Computed values

SrMgSn₂Se₄ (space group Imma), Imma-type order, 62% pairs of dissimilar atoms by PET-OMAD-S (machine-learned potential) -> formation energy -1.01 eV per atom
Y₃Si (space group Pm3̄m) by PBEsol -> N(E) within ~0.2 eV of EF 1.189 states/eV per atom, mean Fermi speed 3.397 10⁵ m/s, ħω_p (directional average) 4.402 eV, orientation-averaged ρλ product 10.25 10⁻¹⁶ Ω m²
Ca₂Pd₄AuSn₃ (space group P4̄m2) by r2SCAN -> electronic DOS at the Fermi energy 0.48 per eV per atom
CaAgTe₂ (space group P1) by r2SCAN -> D_calc 5.65 g cm⁻³, ΔE vs. competing phases 20 meV per atom, cohesion energy 3.35 eV per atom
LaRhPdSnAs (space group P4/nmm) by r2SCAN -> elastic constant C11 183 GPa, elastic constant C12 66.4 GPa, elastic constant C13 91.2 GPa, elastic constant C33 167 GPa, elastic constant C66 30.9 GPa
Co₇Ni₂ (space group Cmcm) by r2SCAN -> total magnetic moment per atom 1.53 μB per atom
MgTiPt₄Zn₂ (space group P4/mmm) by r2SCAN -> intraband plasma frequency 5.19 eV, root mean square (RMS) electron velocity on the Fermi surface 6.68 ×10⁵ m/s, figure of merit ρ0λ 12.7 ×10⁻¹⁶ Ω m², lowest free-carrier plasma energy 1.91 eV, ħω_p (max) 6.21 eV, product of resistivity and electron mean free path along the most favourable axis 9.07 ×10⁻¹⁶ Ω m²
dolomite CaMg(CO3)2 (space group R-3), Li on Mg's site by DD-RSH-CAM (remark: further charges may be stable) -> (0/1−) thermodynamic transition level above the valence band edge 2.59 eV, (0/1−) thermodynamic transition level below the conduction band edge 7.64 eV
Ba₂Ag₂NpS₅ (space group C2/m) by r2SCAN+rVV10 -> electron mass 13° off the ab-plane normal 3.0 m0, electron effective mass along b 5.4 m0, me* at 13° from a 8.6 m0
K₃La₂PuS₆ (space group C2/m) by r2SCAN+rVV10 -> ΔE_hull 2 meV per atom, cohesion energy 4.91 eV per atom, D_calc 4.10 g cm⁻³, energy of formation including the spin-orbit interaction -2.119 eV per atom
BaSiF6 (space group R-3m), +2% uniaxial strain along [0001] by MS0 -> average volume per atom 13.3 Å3/atom; vs experiment: unstrained BaSiF6 (R-3m): volume 13.08 Å³/atom (diffraction)
CaNi₄O₈ (space group R3̄m), under biaxial strain of +0.5% in the (0001) plane by PBEsol -> lowest q = 0 optical phonon frequency ν_opt (minus sign if imaginary) 138.4 cm-1